Simulation summary

1. La2YSb3 [C2/m]: r2SCAN+rVV10 electric field gradient V_zz at Y -0.12 ×10²¹ V/m², asymmetry parameter of the electric field gradient at Y 0.80
2. tetragonal Ti-Ru-Fe compound Ti₃Ru₂Fe [P4/mmm], at 3 GPa: DFT-r2SCAN average DOS within approximately ±0.2 eV of the Fermi level 0.236 states/eV per atom
3. Ir(001) bonded to orthorhombic perovskite-structured CaTiO₃(100): r2SCAN+rVV10 interfacial spacing d 1.96 Å
4. AgCuF6 [P312], at 600 K: DFT-r2SCAN 50% quantile of the κ_L-weighted phonon frequency distribution for a 100 nm grain size 74 cm⁻¹, 90% quantile of the κ_L-weighted phonon frequency distribution for a 100 nm grain size 150 cm⁻¹
5. orthorhombic CuInSSe₂Zr [Cmcm]: r2SCAN + SOC (remark: The undoped crystal's own electrons and holes change the coefficient by 10 μV/K or more up to 10¹⁸ per cm³ at 600 K and up to 10¹⁹ at 900 K, and the second set's often at heavier doping and lower temperature too. Those values hang on the gap, and on giving electrons and holes the same relaxation time. r2SCAN usually makes a gap too narrow. HSE06 gives these bands a gap of 0.79 eV) intrinsic c-axis conductivity per unit relaxation time (σ_c/τ) at T = 300 K 0.00032 ×10¹⁸ per Ω m s, intrinsic c-axis conductivity per unit relaxation time (σ_c/τ) at T = 600 K 0.063 ×10¹⁸ per Ω m s, intrinsic c-axis conductivity per unit relaxation time (σ_c/τ) at T = 900 K 0.47 ×10¹⁸ per Ω m s
6. trigonal HfS₇Sn₃Te [P3m1]: TPSS computed band gap 0.0 eV
7. P-3m1 MgBr2(0001) on P63/mmc InGaO3(10-10), fit 3: r2SCAN+rVV10 work per unit area to separate the interface into two free surfaces 0.258 J m-2, shortest nearest-neighbor distance across the interface 3.17 Å, interfacial dipole -0.324 eV
8. tetragonal Al₇FO₁₆Sr₆ [I-42d], O_F defect: r2SCAN with HSE06 band edges (remark: further charges may be stable) E(0/-) - E_VBM 3.14 eV, E_CBM - E(0/-) 2.12 eV
9. triclinic C₁₈H₁₆N₂S₄ [P-1]: HSE06+D3 computed E_g (direct) 1.605 eV
10. δ-AuSn: HSE06+D3 formation energy from the elements -0.1 eV per atom [lab value: formation enthalpy -30.51 kJ/mol (273 K, liquid-metal solution calorimetry)]
11. monoclinic lithium thorium tin sulfide (Li₂ThSnS₄) [P2/m]: DFT-r2SCAN electron effective mass m_n* (density of states) 1.2 m_0, N_c at 300 K 3.5e+19 cm⁻³, energy distance from the lowest conduction band to the next 0.40 eV, effective hole mass 0.73 m_0, DOS effective mass m*_DOS (holes) 3.2 m_0, effective valence band density of states (300 K) 1.4e+20 cm⁻³
12. tetragonal barium neodymium iron sulfide (BaNd₂FeS₅) [I4/mcm]: r2SCAN+U and PBEsol+U (remark: has imaginary modes) electronic dielectric constant 9.28, refractive index n 3.05, optical anisotropy Δn 0.728, normal-incidence reflectance below the band gap 0.256, electronic part of the polarisability (α_el) 37.5 Å³ per formula unit, highest LO frequency of the IR-active modes 392 cm⁻¹
13. trigonal As₂Sn₂Te₅ [P-3m1], positive charge carriers (holes): r2SCAN + SOC (remark: The undoped crystal's own electrons and holes change the coefficient by 10 μV/K or more up to 10¹⁹ per cm³ at 300 K, up to 10²⁰ at 600 K and up to 10²⁰ at 900 K, and the second set's often at heavier doping and lower temperature too. Those values hang on the gap, and on giving electrons and holes the same relaxation time. r2SCAN usually makes a gap too narrow) thermoelectric power (TEP) at 600 K with doping of 1e+18 per cubic centimetre 90 μV K⁻¹, thermoelectric power (TEP) at 600 K with doping of 1e+19 per cubic centimetre 115 μV K⁻¹, thermoelectric power (TEP) at 600 K with doping of 1e+20 per cubic centimetre 159 μV K⁻¹
14. monoclinic strontium cerium plutonium nitride (Sr₂CePuN₄) [P2/m]: DFT-r2SCAN electron effective mass m_n* (density of states) 5.5 m_0, N_c at 300 K 3.2e+20 cm⁻³, ΔE to next CB (same spin) 0.01 eV, effective hole mass 1.5 m_0, DOS effective mass m*_DOS (holes) 1.8 m_0, effective valence band density of states (300 K) 6.3e+19 cm⁻³
15. triclinic C₁₄H₁₂ClNO₃ [P-1]: r2SCAN+rVV10 electron effective mass m_n* (density of states) 8.1 m_0, N_c at 300 K 5.8e+20 cm⁻³, energy distance from the lowest conduction band to the next 0.15 eV, effective hole mass 7.4 m_0, DOS effective mass m*_DOS (holes) 11 m_0, effective valence band density of states (300 K) 8.9e+20 cm⁻³
16. HfZrCu [Cmcm]: DFT-r2SCAN imaginary part of the interband dielectric function at 0.5 eV 64, imaginary part of the interband dielectric function at 0.75 eV 46, imaginary part of the interband dielectric function at 1 eV 39, imaginary part of the interband dielectric function at 1.25 eV 31, imaginary part of the interband dielectric function at 1.5 eV 30, imaginary part of the interband dielectric function at 2 eV 20
17. Rb2PbO3 [Pnma], Cr on Pb's site: DFT-HSE06 E(+/0) - E_VBM 2.56 eV, E_CBM - E(+/0) 0.18 eV
18. tetragonal thorium nickel copper silicide (ThNiCuSi₂) [I-4m2]: DFT-PBEsol compression modulus 156 GPa
19. Heusler HfRu₂Sn: r2SCAN+rVV10 volume 16 Å^3/atom
20. 1:2 ordered perovskite Ba₃O₉Ta₂Zn, at 600 K: DFT-r2SCAN κ_L along a in a single 100 nm grain 2.5 W/m·K, κ_L ∥ b (within one 100 nm grain) 2.5 W/m·K, c-axis lattice thermal conductivity of a single 100 nm grain 2.0 W/m·K
21. monoclinic HfS₅SeZr [Pm]: r2SCAN + SOC (remark: The undoped crystal's own electrons and holes change the coefficient by 10 μV/K or more up to 10¹⁸ per cm³ at 900 K, and the second set's often at heavier doping and lower temperature too. Those values hang on the gap, and on giving electrons and holes the same relaxation time. r2SCAN usually makes a gap too narrow. HSE06 gives these bands a gap of 1.76 eV) undoped Seebeck coefficient α at 600 K (scattering rate ∝ DOS) -484 μV K⁻¹, undoped Seebeck coefficient α at 900 K (scattering rate ∝ DOS) -395 μV K⁻¹
22. Pca21 HfO2(110) on Aea2 Si2CN4(100): r2SCAN+rVV10 work per unit area to separate the interface into two free surfaces 2.20 J m-2, shortest nearest-neighbor distance across the interface 1.63 Å, interfacial dipole -1.09 eV
23. Pb0.745Ba0.255S [Fm-3m], random alloy: r2SCAN+rVV10 formation energy from the elements -1.1 eV per atom
24. rhombohedral BiMg₂O₆Sb [R-3]: r2SCAN+D3(BJ) static dielectric constant ε_0 23
25. cubic Sc-Ni-Rh-Sn compound ScNiRhSn [F-43m], 119Sn nuclear gamma resonance (NGR) spectrum: DFT-r2SCAN δ(Sn) relative to CaSnO₃ or SnO₂ 1.29 mm/s, Mössbauer quadrupole splitting of tin 0.00 mm/s, electric field gradient V_zz at Sn -0.017 ×10²¹ V/m², asymmetry parameter of the electric field gradient at Sn 0.00
26. tetragonal La-Ir-Pt-Al compound La₂Ir₃PtAl₄(100) surface [P-4m2], LaIrPtAl₂ termination above LaIr₂Al₂: DFT-r2SCAN vacuum work function 3.9 eV
27. Sc2InS [R3m]: WC average DOS within approximately ±0.2 eV of the Fermi level 0.579 states/eV per atom, average electron speed at the Fermi level 3.496 10⁵ m/s
28. monoclinic calcium tantalum vanadium oxide (Ca₂TaVO₆) [P2₁/c]: r2SCAN+U effective mass of electrons 1.60 m_0
29. MgNi(TeO3)2 [C2/c]: r2SCAN+U max. atomic-sphere spin moment m_s 1.70 μ_B
30. rhombohedral LaOF [R-3m], Cl on O's site, in the growth that favours it most: r2SCAN with HSE06 band edges defect formation energy at the valence band maximum (q = +1) -2.53 eV
31. t-O₂Zr, +1% biaxial strain in the (100) plane: rigid-ion Morse (force field) volume 11 Å^3/atom [lab value: unstrained O2Zr (P42/nmc): volume 11.13 Å³/atom (diffraction)]
32. AgGaP2O7 [P21/c]: DFT-r2SCAN E_hull 0.0 meV atom⁻¹, crystal binding energy relative to isolated atoms 4.99 eV per atom, ρ 4.41 g cm⁻³